DFT results

formula	theory	calculated band gap [eV]	experiment
foordite (SnNb2O6)	r²SCAN	1.93	optical gap 2.33 eV (roughly, with about 2.45 eV in most powders from a flux, at an unstated temperature, by diffuse reflectance)